crystal	symmetry	system	theory	remark	result	expt.
pyrargyrite (silver orthothioantimonite)	R3c	-	r2SCAN, averaged at 300 K	-	average effective mass of holes 0.53 m₀	-
Ba2ZrPbO6	I4/m	under biaxial strain of +0.8% in the (001) plane	DFT-PBEsol	-	static dielectric constant κ 34.9	-
Li8Sb3	Immm	-	linear response in PBEsol	-	electron-phonon coupling constant λ 0.32	-
MgCdGe2O6	R3	-	PET-OMAD-S (machine-learned potential)	-	vt (polycrystal) 3.508 km/s; Debye temperature (elastic) 532.4 K	-
SrRh3Ga2	P6/mmm	-	PBEsol with the coupling to phonons	-	linear specific heat coefficient 11.72 mJ/(mol K²)	-
B2 ZrRu	-	-	DFT-PBEsol	-	single-crystal elastic constant C44 68.26 GPa; ν (Hill average) 0.313; speed of sound (longitudinal, polycrystalline) 5.754 km/s; vt (polycrystal) 3.002 km/s; Debye temperature (elastic) 389.8 K	-
YFe4Pt2	P42/mnm	double counting: following, kelvin: 600	PBEsol+DMFT at 600 K	-	relative DMFT spectral weight of the magnetic ions at the poorer gap edge (taken as 0 for no gap or a gap set by a wide band) 0.0 %	-
BaAuSi	P-6m2	-	DFT-PBEsol	-	ρph(300 K) along the most conductive axis 29.92 μΩ-cm; ratio of the resistivity along the least conductive direction to that along the most conductive 10.37; phonon-limited electrical resistivity at 77 K from the Ziman formula 7.93 μΩ-cm; temperature coefficient of the phonon-limited resistivity at 300 K 0.35 % per K; τ_Drude(300 K) 5.9 fs; DFT-PBEsol intraband plasma frequency 4.39 eV	-
yttrium monoarsenide	Fm-3m	lattice fixed to that of ScAs	DFT-PBE	without LO-TO splitting	maximum zone-center phonon frequency (no LO-TO splitting) 247 cm^-1	-
Th5Si3	P63/mcm	-	DFT-r2SCAN	-	Fermi velocity (RMS average) 3.76 10⁵ m/s	-
rock-salt CaS	Fm-3m	+1.6% biaxial strain in the (001) plane	PBEsol on HSE06 bands + spin-orbit coupling	-	isotropic average of the electron mobility at T = 300 K 69.82 cm²/Vs; electron mobility at 300 K averaged over directions in the strained plane 72.55 cm²/Vs; cross-plane electron mobility (normal to the strained plane, 300 K) 64.35 cm²/Vs	-
LiNi4O5	I4/m	-	PET-OMat, quasi-harmonic to first order, on a structure that the potential relaxed and DFT didn't	-	αL (directional avg., 300 K, ML potential) 16.5 10⁻⁶/K; MLIP-predicted coefficient of thermal expansion αa at 300 K 13.4 10⁻⁶/K; linear thermal expansivity parallel to b at T = 300 K (machine-learned force field) 13.4 10⁻⁶/K; thermal expansion coefficient along the c axis at 300 K from a machine-learned potential 22.8 10⁻⁶/K	-
Hf3S4Se2	Cm	sheet, 1 layer	DFT-PBEsol	-	theoretical band gap 0.75 eV	-
YZnSnH	P3m1	-	DFT-r2SCAN	-	maximum eigenvalue of the hole effective-mass tensor 0.24 m₀; density of states effective mass of holes mdh 0.33 m₀; splitting between the top two valence bands at the VBM 0.00 eV; smallest energy separation to the next band among states near the valence band maximum 0.00 eV; electron–hole directional contrast 10.3; averaged effective mass of the heavier carrier type (electron or hole) 0.26 m₀	-
Er(OH)2Cl	P21/m	-	vdW-DF-cx	4f moments left out	net magnetic moment per unit area of a freestanding monolayer 0 μB per nm²	-
elpasolite caesium silver bismuth bromide	-	at a pressure of 6 GPa	DFT-PBEsol	-	theoretical Eg (direct) 2.232 eV	Cs2AgBiBr6 (Fm-3m): smallest direct gap = 2.5 eV (film, optical absorption)
Li7Rh	Fm-3m	-	DFT-PBEsol	-	Allen–Dynes logarithmic average frequency 15.1 meV; London magnetic penetration depth of the defect-free crystal 50 nm; superconducting coherence length in the clean limit 3188 nm; λ⟨ω²⟩ 223 meV²	-
Li2RuCuAs2	P-4m2	spin-unpolarized	r2SCAN+rVV10	-	D_calc 5.93 g cm⁻³; crystal binding energy relative to isolated atoms 3.76 eV atom⁻¹; density of states at the Fermi level 0.719 per eV per atom	-
antifluorite dilithium selenide	-	-	PET-OMAD-S (machine-learned potential)	-	Hill-averaged shear modulus GH 23.86 GPa; E_VRH 57.94 GPa; single-crystal elastic constant C11 63.39 GPa; single-crystal elastic constant C12 18.98 GPa; single-crystal elastic constant C44 25.03 GPa; maximum phonon frequency at Γ (simulation cell) 445.6 cm^-1	-
CsRb2Bi	Fm-3m	-	r2SCAN+rVV10	-	bulk modulus 13 GPa	-
AgPd2Te3Se3	R3	-	DFT (LDA)	-	formation energy per atom -0.25 eV atom⁻¹	-
rock-salt tin monophosphide	Fm-3m	-	PET-OMat-S (machine-learned potential)	-	bulk modulus 66 GPa	-
KF	F-43m	-	r2SCANh	-	cell volume per atom 25.3 Å³ per atom	KF (Fm-3m): volume = 19.11 Å³/atom (diffraction)
LiN3	R-3m	-	DFT-r2SCAN	-	cell volume per atom 10.9 Å³ per atom	-
rhombohedral Ba2BiTaO6	-	-	DFT-PBEsol	-	softest optical mode frequency at q = 0 (negative if unstable) 20.46 cm^-1	-
w-boron nitride	-	under biaxial strain of +1.6% in the (11-20) plane	DFT-PBEsol	-	static dielectric constant κ 7.0	unstrained BN (cubic): static permittivity = 7.1 (polycrystal, 298 K, hot-pressed compact of crystallites, infrared reflectivity oscillator analysis)
SrHg2O2	C2/m	-	r2SCAN+rVV10	-	cell volume per atom 19.5 Å³ per atom	-
In3AlP4	P3m1	-	DFT-PBEsol	-	single-crystal elastic constant C33 141.5 GPa; single-crystal elastic constant C44 28.04 GPa; ν (Hill average) 0.292; empirically estimated Vickers hardness 5.145 GPa; speed of sound (longitudinal, polycrystalline) 5.216 km/s; vt (polycrystal) 2.825 km/s	-
kyawthuite (bismuth antimonate)	-	-	DD-RSH-CAM with spin-orbit coupling	-	theoretical DD-RSH-CAM direct–fundamental gap difference Eg,dir − Eg 0.31 eV	-
RuCuAl2	P4/mmm	-	DFT-PBEsol	-	formation energy per atom -0.51 eV atom⁻¹	-
Li3PO2S2	P21/c	-	a fit to the RPA's screening (on r2SCAN's bands)	-	inverse screening radius 1.29 Å⁻¹	-
chalcopyrite cadmium silicon diarsenide	-	-	DFT-HSE06	-	theoretical minimum vertical gap between the valence and conduction bands 1.43 eV	band gap = 1.55 eV